Simulation summary

Q: What does r2SCAN meta-GGA give for FrY(BH4)4 (I41/a)?
A: The average net Bader charge per Fr atom is 0.92 e, the average net Bader charge per Y atom is 2.10 e, the average net Bader charge per B atom is 1.77 e and the average net Bader charge per H atom is -0.63 e.

Task: estimate the r2SCAN meta-GGA result for Zr$_4$RhGa (I422).
Answer: real part of the dielectric constant at a wavelength of 633 nm -6.6 and imaginary permittivity ε″ at 633 nm 18

Q: What does r2SCAN meta-GGA give for SrLa$_2$NiTe$_5$ (P4/nmm)?
A: The E$_f$ is -1.42 eV/atom.

Task: estimate the r2SCAN meta-GGA result for the O 1s core level of Gd$_2$CuO$_4$ (I4/mmm) (reference: IrO2, in space group 136).
Answer: core-electron binding energy (CEBE) measured from the VB top 528.20 eV, core-level binding energy shift -1.80 eV, core-level shift in the initial-state approximation -2.86 eV and final-state part of the XPS binding energy shift 1.07 eV

Q: What does r²SCAN with spin–orbit coupling give for C$_8$H$_6$Cl$_2$HgN$_4$ (P2/c)?
A: The spin splitting ΔE$_{VB}$ is 0.00 meV, the VB spin-splitting coefficient α is 0.00 eV Å, the magnitude of the conduction-band spin splitting is 0.00 meV and the linear spin-splitting coefficient of the conduction band is 0.00 eV Å.

Q: What does r²SCAN+rVV10 give for CsRbZn2As2 (P-3m1)?
A: The convex hull distance ΔE$_{hull}$ is 2 meV per atom, the cohesive energy E$_c$ is 2.42 eV/atom and the theoretical density is 4.77 g/cm^3.

Q: What does r²SCANh give for PbGe$_2$SSe$_2$ (Imm2) (at 4 GPa)?
A: The calculated smallest valence-to-conduction band gap at the same k-point is 0.386 eV and the median photon energy of the optical transitions is 2.790 eV.

Task: estimate the DFT (PBEsol) result for Ru substituting for Ti in BaTiO$_3$ (Amm2) (1 in 6).
Answer: ΔE$_{sub}$ 6.71 eV

Task: estimate the r2SCAN meta-GGA result for SrAg(SeO$_3$)$_2$ (C2/c) (at 600 K).
Answer: median phonon mean free path for heat conduction 6.0 nm, median group velocity of heat-carrying phonons 1.9 km/s and median phonon lifetime (heat-carrying modes) 2.7 ps

Q: What does r²SCAN+U give for PbCdCoO$_4$ (Imma)?
A: The Co–O nearest-neighbor distance is 2.13 Å, the Pb–O nearest-neighbor distance is 2.15 Å and the Cd–O nearest-neighbor distance is 2.19 Å.

Q: What does HSE03 give for SrAuIn$_2$Ge (I4mm) (+1% uniaxial strain along [110])?
A: The DOS within ~0.2 eV of E$_F$ is 0.236 states/eV per atom, the E$_{strain}$ is 0.544 meV per atom and the σ (uniaxial, tension positive) is 0.718 GPa.

Task: estimate the r2SCAN meta-GGA result for the (010) face of MgAlSiP$_3$ (Cc).
Answer: surface energy σ 0.87 J/m²

Q: What does r2SCAN meta-GGA give for Ba$_5$GaSi$_2$ (I4/mcm)?
A: The theoretical density is 4.29 g/cm^3.

Task: estimate the r²SCAN with HSE06 band edges result for Cu vacancy in Cu2CdSiSe3S (Cm) (in the growth that favours it most).
Answer: defect formation energy at the valence band maximum (q = 0) 0.95 eV and defect formation energy at the valence band maximum (q = -1) 1.02 eV

Task: estimate the r2SCAN meta-GGA result for Ca$_2$Mg(PO$_4$)$_2$·2H$_2$O (P$\bar{1}$).
Answer: specific heat capacity at constant volume c$_V$ (T = 298 K) 0.828 J/g·K

Q: What does r²SCAN with HSE06 band edges give for vanadium substituting for Cu in delafossite CuInO$_2$ (remark: further charges may be stable)?
A: The (+1/+2) double donor level above the valence band is 0.51 eV and the (+1/+2) double donor level below the conduction band is 1.17 eV.

Q: What does r²SCAN+rVV10 shifted to the HSE06 gap give for K2LiAsS4 (Fddd)?
A: The photon energy hν at the 1 per micron onset of direct absorption is 3.33 eV, the calculated absorption edge offset above E$_g$ is 0.30 eV, the photon energy hν at the 10 per micron onset of direct absorption is 3.91 eV, the direct optical absorption coefficient α at λ = 589 nm is 0.00 per μm and the ideal solar cell efficiency for a 0.5 μm thick absorber with direct absorption only is 2.1 %.

Task: estimate the PET-MAD-S 1.6 (machine-learned potential) result for CaSnN2 (P4/nmm) (remark: without LO-TO splitting).
Answer: highest phonon wavenumber at q = 0 (without LO–TO splitting) 737 1/cm

Task: estimate the r²SCAN+rVV10 result for La$_4$RhIrTe$_2$ (P2/m).
Answer: Im ε$_{inter}$ at ħω = 3 eV 15 and Im ε$_{inter}$ at ħω = 5 eV 9.5

Task: estimate the HSE06 with spin–orbit coupling result for Ba$_2$Ge (Pnma).
Answer: thermopower of the undoped material at 300 K assuming DOS-proportional scattering -291 uV/K, thermopower of the undoped material at 600 K assuming DOS-proportional scattering -146 uV/K and thermopower of the undoped material at 900 K assuming DOS-proportional scattering -126 uV/K

Task: estimate the r2SCAN meta-GGA result for arsenopyrite (FeAsS).
Answer: m$_h$* along b 1.7 m_e, valence-band hole effective mass at an angle of 7° to the reciprocal axis a* 2.5 m_e and effective hole mass along a direction tilted 7° from the c axis 5.6 m_e

Q: What does r²SCAN+U give for FeF$_4$ (Fdd2)?
A: The volume is 12.0 Å3/atom.

Q: What does r2SCAN meta-GGA give for Sr$_2$NiZn$_3$Ge$_4$ (P$\bar{4}$m2)?
A: The shear modulus G is 33.1 GPa, the elastic modulus (E) is 86.0 GPa, the transverse contraction ratio is 0.30, the theoretical density is 6.15 g/cm^3, the incompressibility K is 70.6 GPa and the universal anisotropy index (5G_V/G$_R$ + K$_V$/K$_R$ − 6) is 0.07.

Task: estimate the DFT (PBEsol) result for L12 Fe$_3$Ge (+2% uniaxial strain along [001]).
Answer: volume 11.6 Å3/atom
In the lab, unstrained Fe3Ge (P63/mmc) shows a volume of 12.21 Å³/atom (diffraction).